Reported measurements

- UFeB4 (Pbam, Z = 4, X-ray diffraction): unit cell volume (measured) 231 Å³